Computed values

Formula	Space group	Case	Method	Mean atomic volume [Å^3/atom]	experiment
Li2NpTe3	C2/m	-	r²SCAN+rVV10	28.0	-
orthorhombic Cu₂Er₂Pb	Cmmm	-	DFT (r2SCAN)	21.1	-
monoclinic Br₆CaCl₂Sr₃	C2/m	-	r²SCAN+rVV10	34.4	-
1T-GeS2	P-3m1	-	HSE06+D3	20.0	GeS2 (I-42d): volume 22.88 Å³/atom (diffraction)
rhombohedral InS₂Sn	R3̄m	-	r²SCAN+rVV10	23.0	-
tetragonal Cd₁₂Nd	I4/mmm	-	DFT (r2SCAN)	22.1	-
trigonal MgSe₂Te₂Zn₃	P3m1	-	vdW-DF-cx	27.4	-
cubic IrPdTi₆	Pm3̄	-	DFT (r2SCAN)	15.9	-
triclinic Al₈Cr₄Si₃	P1̄	-	DFT (r2SCAN)	13.9	-
tetragonal AlKTe₂	I4/mcm	-	DFT (LDA)	29.9	-
monoclinic Al₂₃GdGe₆O₄₈	Pm	-	DFT (r2SCAN)	10.0	-
AgAuNiSn	P3m1	at 2.5 GPa	DFT (r2SCAN)	17.1	-
tetragonal Ba₂OTe	P4/nmm	-	r²SCAN+rVV10	31.7	volume 31.49 Å³/atom (200 K, diffraction)
MgAlIn2	F222	-	r²SCAN+rVV10+SOC	21.6	-
LiCuMnO4	Imma	-	r²SCAN+U	9.7	-
tetragonal CoGa₂Ni	P4/mmm	-	hybrid DFT (HSE06)	12.2	-
cubic Cu₂Lu₂O₇	Fd3̄m	-	r²SCAN+U	10.8	-
CuSnSb2	I-42d	-1.5% biaxial strain in the (001) plane	SevenNet-l3i5 (machine-learned potential)	29.7	-
Cu₂Cd₀.₂₅Fe₀.₇₅GeSe₄	I4̄2m	random substitutional alloy	DFT (r2SCAN)	22.0	-
rhombohedral Al₃Ga₂PSb₄	R3m	-	SevenNet-0 (machine-learned potential)	28.0	-
trigonal BaMg₂P₂	P3̄m1	-	r²SCAN+rVV10	24.9	-
tetragonal calcium titanium sulfide	I4/mcm	-	DFT-PBEsol	19.4	-
tetragonal F₅LiU	I4₁/a	-	r²SCAN+U	12.8	volume 12.83 Å³/atom (100 K, diffraction)
orthorhombic barium carbonate	Ama2	-	hybrid DFT (HSE06)	16.7	BaCO3 (Pnma): volume 15.19 Å³/atom (diffraction)
monoclinic Ba₂S₂SnTe₂	P2₁/m	-	r²SCAN+rVV10	33.2	-
Ba2SrCaTe4	P2/m	-	DFT (r2SCAN)	39.4	-
Tl6PuBr8	P-31m	-	r²SCAN+U	36.1	-
trigonal CGe₅Sn₆	P3m1	-	DFT (r2SCAN)	26.5	-
cubic CdCs₂F₆Hg	Fm3̄m	-	DFT-PBEsol	18.4	-
NbSiSe	P4/nmm	-	DFT (LDA)	17.4	-
Ti2VZn	P4/mmm	-	MACE-MPA-0 (machine-learned potential)	15.5	-
tetragonal As₂BaGe₂	P4₂mc	-	DFT (r2SCAN)	26.9	volume 26.26 Å³/atom (diffraction)